[r²SCAN+U] Cr2Al3Co3O12 (R3): energy of formation = -2.29 eV per atom
[LDA] SnMg2S4 (I4/mmm): energy of formation = -0.94 eV per atom
[r2SCAN] PaCsO3 (C2/m): energy of formation = -3.25 eV per atom
[PBE] CaBa (Pm-3m): energy of formation = 0.03 eV per atom
[r2SCAN] scheelite-type WCaO4: energy of formation = -2.88 eV per atom [experiment: formation enthalpy = -392.5 kcal/mol (298 K)]
[r²SCAN+rVV10] Sn3ScCl9 (R-3): energy of formation = -1.58 eV per atom
[r2SCAN] defect chalcopyrite Ga2MnSe4: energy of formation = -0.79 eV per atom
[r²SCAN+U] Li4Fe3WO8 (C2): energy of formation = -1.97 eV per atom
[r2SCAN] LiRbSi2O5 (Cc): energy of formation = -2.76 eV per atom
[r²SCAN+rVV10] Y2BaSe4 (Pnma): energy of formation = -2.32 eV per atom
[r2SCAN] GdZrIr2H4 (Amm2): energy of formation = -0.65 eV per atom
[r2SCAN] L12 In3U: energy of formation = -0.31 eV per atom [experiment: formation enthalpy = -63.7 kJ/mol (AuCu3 type, 298 K, dynamic differential calorimetry)]
[LDA] ZrSiC2 (R3m) (remark: doubtful: it includes the strain energy of another functional's geometry): energy of formation = 0.05 eV per atom
[r²SCAN+D3] XeCl2 (I4/mmm): energy of formation = -0.12 eV per atom
[r2SCAN] TiSc2N3 (I4/mmm): energy of formation = -2.08 eV per atom
[r2SCAN] Cd9Ba2Li8 (R-3m): energy of formation = -0.23 eV per atom
[PBEsol] Ba3Al2Si2 (Immm): energy of formation = -0.40 eV per atom
[r²SCAN+rVV10] Bi2Sn3Se6 (C2/m): energy of formation = -0.42 eV per atom
[r²SCAN+D3] Bi2TeO6 (R-3): energy of formation = -1.22 eV per atom
[PBE] Ag3KBr4 (Pm-3m): energy of formation = -0.69 eV per atom
[r2SCAN] ZnNi2NbSb2 (I-42d): energy of formation = -0.26 eV per atom
[r2SCAN] Mo2SiB2 (Cmcm): energy of formation = -0.28 eV per atom
[r²SCAN+U] FeBiO4 (I4_1md): energy of formation = -1.26 eV per atom
[r²SCAN+rVV10] CuSbSe2 (P-3m1): energy of formation = -0.12 eV per atom [experiment: CuSbSe2 (Pnma): formation enthalpy = -98.49 kJ/mol (powder, 298 K, EMF)]
[HSE06] Li4V5O8(AsO4)3 (Pm): energy of formation = -2.14 eV per atom
[r2SCAN] B2 BeCo: energy of formation = -0.17 eV per atom
[HSE06] WAlGdO6 (Pna2_1): energy of formation = -2.89 eV per atom
[r2SCAN] PdZrSb (Pnma): energy of formation = -0.80 eV per atom
[r2SCAN] NbPbO3 (Pm-3m): energy of formation = -2.17 eV per atom
[r2SCAN] MgMn3N (Pm-3m): energy of formation = -0.28 eV per atom
[r²SCAN+U] FeMgLiF6 (P312): energy of formation = -3.16 eV per atom
[r²SCAN+D4] GeH3Cl (Cmc2_1): energy of formation = -0.25 eV per atom